Computed values

[r2SCAN] SnBaO3 [R-3]: first-order pressure coefficient of the electronic gap = 43.3 meV/GPa, calculated volumetric deformation potential of the energy gap = -4.28 eV, calculated V(∂Eg^dir/∂V) = -3.45 eV, bulk modulus B = 98.8 GPa [lab value: SnBaO3 (Pm-3m): bulk modulus = 145.8 GPa (polycrystal, 95% dense, ultrasonic pulse-echo)]
[r2SCAN] NbSrF6 [R-3m]: first-order pressure coefficient of the electronic gap = 3.1 meV/GPa, calculated volumetric deformation potential of the energy gap = -0.16 eV, calculated V(∂Eg^dir/∂V) = -0.56 eV, slope of ln(magnetic moment) vs. ln(volume) = 0.03, bulk modulus B = 50.4 GPa
[r2SCAN] KHSiO3 [Cmce]: first-order pressure coefficient of the electronic gap = 98.4 meV/GPa, calculated volumetric deformation potential of the energy gap = -4.57 eV, calculated V(∂Eg^dir/∂V) = -4.07 eV, bulk modulus B = 46.4 GPa
[r2SCAN] GaIn2Ir [I4_1/amd]: first-order pressure coefficient of the electronic gap = -12.6 meV/GPa, calculated volumetric deformation potential of the energy gap = 0.90 eV, calculated V(∂Eg^dir/∂V) = 1.61 eV, bulk modulus B = 71.2 GPa
[r2SCAN+rVV10] PtC6N4H12Cl2 [P-1]: first-order pressure coefficient of the electronic gap = -33.6 meV/GPa, calculated volumetric deformation potential of the energy gap = 0.39 eV, calculated V(∂Eg^dir/∂V) = -0.02 eV, bulk modulus B = 11.5 GPa
[r2SCAN+rVV10] Rb3TaS4 [Pnma]: first-order pressure coefficient of the electronic gap = -10.1 meV/GPa, calculated volumetric deformation potential of the energy gap = 0.20 eV, calculated V(∂Eg^dir/∂V) = 0.20 eV, bulk modulus B = 20.0 GPa
[r2SCAN] Li2Ca2Si5O13 [P-1]: first-order pressure coefficient of the electronic gap = 46.8 meV/GPa, calculated volumetric deformation potential of the energy gap = -3.75 eV, calculated V(∂Eg^dir/∂V) = -3.89 eV, bulk modulus B = 80.1 GPa
[r2SCAN] ordered Sr0.5Ca0.5F2 [P4/mmm]: first-order pressure coefficient of the electronic gap = 59.9 meV/GPa, calculated volumetric deformation potential of the energy gap = -4.85 eV, calculated V(∂Eg^dir/∂V) = -5.01 eV, bulk modulus B = 81.0 GPa
[r2SCAN+U] Co3MgO6 [C2]: first-order pressure coefficient of the electronic gap = -20.2 meV/GPa, calculated volumetric deformation potential of the energy gap = 2.53 eV, calculated V(∂Eg^dir/∂V) = 2.50 eV, slope of ln(magnetic moment) vs. ln(volume) = 2.67, bulk modulus B = 125 GPa
[r2SCAN] ZrGeO4 [I41/amd]: first-order pressure coefficient of the electronic gap = 32.2 meV/GPa, calculated volumetric deformation potential of the energy gap = -6.75 eV, calculated V(∂Eg^dir/∂V) = -6.75 eV, bulk modulus B = 210 GPa [lab value: ZrGeO4 (I41/a): bulk modulus = 238 GPa (high-pressure angle-dispersive powder X-ray diffraction)]
[r2SCAN+rVV10] MgSe [I4/m]: first-order pressure coefficient of the electronic gap = 87.8 meV/GPa, calculated volumetric deformation potential of the energy gap = -3.20 eV, calculated V(∂Eg^dir/∂V) = -3.20 eV, bulk modulus B = 36.4 GPa [lab value: MgSe (Fm-3m): bulk modulus = 62.8 GPa (powder, energy-dispersive X-ray diffraction under pressure)]
[r2SCAN+rVV10] AlSiAsSe [P3m1]: first-order pressure coefficient of the electronic gap = -320 meV/GPa, calculated volumetric deformation potential of the energy gap = 7.82 eV, calculated V(∂Eg^dir/∂V) = 2.84 eV, bulk modulus B = 24.5 GPa
[r2SCAN] ZnSnO3 [R-3c]: first-order pressure coefficient of the electronic gap = 49.1 meV/GPa, calculated volumetric deformation potential of the energy gap = -9.11 eV, calculated V(∂Eg^dir/∂V) = -9.11 eV, bulk modulus B = 185 GPa
[r2SCAN] Na3B3O8H4 [Cc]: first-order pressure coefficient of the electronic gap = 123 meV/GPa, calculated volumetric deformation potential of the energy gap = -5.65 eV, calculated V(∂Eg^dir/∂V) = -5.18 eV, bulk modulus B = 45.7 GPa
[r2SCAN+U+rVV10] MnOHCl [Pnma]: first-order pressure coefficient of the electronic gap = 48.8 meV/GPa, calculated volumetric deformation potential of the energy gap = -1.86 eV, calculated V(∂Eg^dir/∂V) = -2.04 eV, slope of ln(magnetic moment) vs. ln(volume) = 0.04, bulk modulus B = 38.0 GPa
[r2SCAN+U] FeOF [Pmc21]: first-order pressure coefficient of the electronic gap = -0.6 meV/GPa, calculated volumetric deformation potential of the energy gap = 0.09 eV, calculated V(∂Eg^dir/∂V) = -0.33 eV, slope of ln(magnetic moment) vs. ln(volume) = 0.11, bulk modulus B = 146 GPa
[r2SCAN+U] V2ScO6 [Cm]: first-order pressure coefficient of the electronic gap = -22.3 meV/GPa, calculated volumetric deformation potential of the energy gap = 2.99 eV, calculated V(∂Eg^dir/∂V) = 2.99 eV, slope of ln(magnetic moment) vs. ln(volume) = 0.20, bulk modulus B = 134 GPa
[r2SCAN] AlPtNaO4 [Imma]: first-order pressure coefficient of the electronic gap = 25.2 meV/GPa, calculated volumetric deformation potential of the energy gap = -3.75 eV, calculated V(∂Eg^dir/∂V) = -3.59 eV, bulk modulus B = 149 GPa
[r2SCAN+U] MoCrF6 [R-3]: first-order pressure coefficient of the electronic gap = 19.0 meV/GPa, calculated volumetric deformation potential of the energy gap = -0.55 eV, calculated V(∂Eg^dir/∂V) = -1.13 eV, slope of ln(magnetic moment) vs. ln(volume) = 0.00, bulk modulus B = 28.7 GPa
[r2SCAN] ZnCaSi3O8 [P-1]: first-order pressure coefficient of the electronic gap = 41.7 meV/GPa, calculated volumetric deformation potential of the energy gap = -3.34 eV, calculated V(∂Eg^dir/∂V) = -3.58 eV, bulk modulus B = 80.1 GPa
[r2SCAN] Ba4Ti11O26 [P1]: first-order pressure coefficient of the electronic gap = 13.1 meV/GPa, calculated volumetric deformation potential of the energy gap = -1.49 eV, bulk modulus B = 114 GPa
[r2SCAN+U] MoTl2KF6 [Fm-3m]: first-order pressure coefficient of the electronic gap = 9.3 meV/GPa, calculated volumetric deformation potential of the energy gap = -0.40 eV, calculated V(∂Eg^dir/∂V) = -0.40 eV, slope of ln(magnetic moment) vs. ln(volume) = 0.01, bulk modulus B = 43.1 GPa
[r2SCAN] CuFe2S4 [R3m]: first-order pressure coefficient of the electronic gap = 3.9 meV/GPa, calculated volumetric deformation potential of the energy gap = -0.42 eV, calculated V(∂Eg^dir/∂V) = -0.08 eV, slope of ln(magnetic moment) vs. ln(volume) = 1.16, bulk modulus B = 107 GPa
[r2SCAN+U] CrSrF4 [I4/mcm]: first-order pressure coefficient of the electronic gap = 10.2 meV/GPa, calculated volumetric deformation potential of the energy gap = -0.73 eV, calculated V(∂Eg^dir/∂V) = 0.22 eV, slope of ln(magnetic moment) vs. ln(volume) = 0.03, bulk modulus B = 71.2 GPa
[r2SCAN+rVV10] C8H16CuN8Ni [P-1]: first-order pressure coefficient of the electronic gap = -13.2 meV/GPa, calculated volumetric deformation potential of the energy gap = 0.18 eV, calculated V(∂Eg^dir/∂V) = 0.83 eV, bulk modulus B = 13.9 GPa
[r2SCAN] PtSrF6 [P-31c]: first-order pressure coefficient of the electronic gap = -21.8 meV/GPa, calculated volumetric deformation potential of the energy gap = 0.39 eV, calculated V(∂Eg^dir/∂V) = 0.39 eV, bulk modulus B = 17.7 GPa
[r2SCAN] LiCsSO4 [Pnma]: first-order pressure coefficient of the electronic gap = 173 meV/GPa, calculated volumetric deformation potential of the energy gap = -5.02 eV, calculated V(∂Eg^dir/∂V) = -5.02 eV, bulk modulus B = 29.1 GPa
[r2SCAN+rVV10] SnPb3Te4 [Pm-3m]: first-order pressure coefficient of the electronic gap = -71.1 meV/GPa, calculated volumetric deformation potential of the energy gap = 3.22 eV, calculated V(∂Eg^dir/∂V) = 3.22 eV, bulk modulus B = 45.3 GPa
[r2SCAN+rVV10] SnO [Pmn2_1]: first-order pressure coefficient of the electronic gap = -136 meV/GPa, calculated volumetric deformation potential of the energy gap = 2.24 eV, calculated V(∂Eg^dir/∂V) = 2.34 eV, bulk modulus B = 16.5 GPa [lab value: SnO (P4/nmm): bulk modulus = 35 GPa (powder, energy-dispersive X-ray diffraction under pressure)]
[r2SCAN] TbCuS2 [P21/c] (remark: 4f levels left out): first-order pressure coefficient of the electronic gap = 2.3 meV/GPa, calculated volumetric deformation potential of the energy gap = -0.20 eV, calculated V(∂Eg^dir/∂V) = -0.20 eV, bulk modulus B = 87.3 GPa
[r2SCAN+rVV10] Ag2OF3 [P-1]: first-order pressure coefficient of the electronic gap = -44.7 meV/GPa, calculated volumetric deformation potential of the energy gap = 1.92 eV, calculated V(∂Eg^dir/∂V) = 1.69 eV, slope of ln(magnetic moment) vs. ln(volume) = 0.37, bulk modulus B = 43.0 GPa
[r2SCAN] ZrTiO4 [I41md]: first-order pressure coefficient of the electronic gap = 9.6 meV/GPa, calculated volumetric deformation potential of the energy gap = -2.05 eV, calculated V(∂Eg^dir/∂V) = -2.09 eV, bulk modulus B = 213 GPa [lab value: ZrTiO4 (columbite-type (alpha-PbO2), disordered cations, Pbcn): bulk modulus = 144 GPa (ceramic, 300 K, high-pressure x-ray diffraction)]